First-principles data

According to DFT (r2SCAN), ScPtSn (space group P-62m, hexagonal) has a crystallographic density D_x of 10.16 g/cc and a DOS at the Fermi level of 0.35 per eV per atom.

According to DFT (LDA), wurtzite BN ([0001] axis strained uniaxially by +1.5%) has a static dielectric constant ε_0 of 6.8. In experiments on unstrained BN (phase not stated), the static permittivity is 4.1 (298 K).

At the DFT-PBE level, CeIr3 (space group P63/mmc) shows a crystallographic density D_x of 17.27 g/cc, an energy relative to the most stable decomposition products of 157 meV per atom, a cohesive energy (E_coh) of 7.04 eV atom⁻¹ and a DOS at the Fermi level of 0.69 per eV per atom.

According to r2SCAN+rVV10, CdSe (space group Cmcm) has a ΔH_f of -0.55 eV atom⁻¹. Experiment gives CdSe (P63mc) a formation enthalpy of -0.7504 eV/atom.

At the DFT (r2SCAN) level, huntite-type NdAl3(BO3)4 (remark: 4f moments left out) shows a net magnetic moment μ of 0.00 Bohr magnetons per atom.

At the DFT (LDA) level, brucite-type H2CdO2 shows an average volume per atom of 9.2 Å³ per atom. Experiment gives H2CdO2 (Cm) a volume of 9.85 Å³/atom (diffraction).

At the DFT (LDA) level, MgHgS2 (space group P-4m2, tetragonal) ((001) plane strained biaxially by +1%) shows an average volume per atom of 23.2 Å³ per atom.

At the a calculation of effective masses (r2SCAN on HSE06's structure, without spin-orbit coupling) level, Na2Al2O(BO3)2 (space group P-3m1, trigonal) shows a minimum eigenvalue of the hole effective-mass tensor of 1.11 m₀, a separation ΔE between the top valence band and the next lower band at the hole band edge of 0.02 eV, a smallest splitting between the lowest and next conduction bands near the conduction band minimum of 2.34 eV and a closest approach in energy of the top valence band to the next lower band around the VBM of 0.01 eV.

At the hybrid DFT (HSE06) level, ClOF3 (space group Cm, monoclinic) shows a calculated E_g^dir of 5.44 eV.

According to DFT-PBEsol, L12 AuCu3 (space group Pm-3m, cubic) (at 4 gigapascals) has an average volume per atom of 12.5 Å³ per atom. When AuCu3 (Pm-3m) at ambient pressure is measured, the volume is 13.08 Å³/atom (diffraction).

According to r2SCAN+rVV10, Ge2TeSe (space group R3m, rhombohedral) has a lowest optical phonon frequency at Γ of 66 cm⁻¹ and a highest phonon frequency at Γ with the non-analytical term correction of 199 cm⁻¹.

At the DFT (r2SCAN) level, Zr3Al3C5 (space group R3m, rhombohedral) shows an average volume per atom of 12.4 Å³ per atom.

According to DFT (r2SCAN), CaAg2Al3 (space group P6/mmm, hexagonal) has a bandwidth of hyperbolic dispersion of 0.00 eV, a chroma of 3, a L* of 81, a CIE a* of 2, a b* value of 2 and a lowest principal plasma energy of 5.42 eV.

According to DFT (r2SCAN), Cs2KCoI6 (space group Fm-3m, cubic) has a net magnetic moment μ of 0.00 Bohr magnetons per atom.

According to DFT (r2SCAN), PdTeI (space group P4_2/mmc, tetragonal) has a ΔH_f of -0.35 eV atom⁻¹.

According to DFT (r2SCAN), In2AlNAs2 (space group I-4m2) has an average volume per atom of 21.8 Å³ per atom.